What is the electron affinity of helium (He)? It is zero or negative, since the atom doesn't bind an extra electron. Neon (Ne) has no positive electron affinity: its atomic anion is unbound. The measured electron affinity of europium (Eu) is 0.12 eV. The element uranium (U) has an electron affinity of 0.31 eV. The electron affinity of the lutetium (Lu) atom is 0.24 eV. The element barium (Ba) has an electron affinity of 0.14 eV. In the gas phase, thallium (Tl) has an electron affinity of 0.32 eV as a free atom. The element potassium (K) has an electron affinity of 0.50 eV. For hydrogen (H), the electron affinity is 0.75 eV. For lanthanum (La), the electron affinity is 0.56 eV.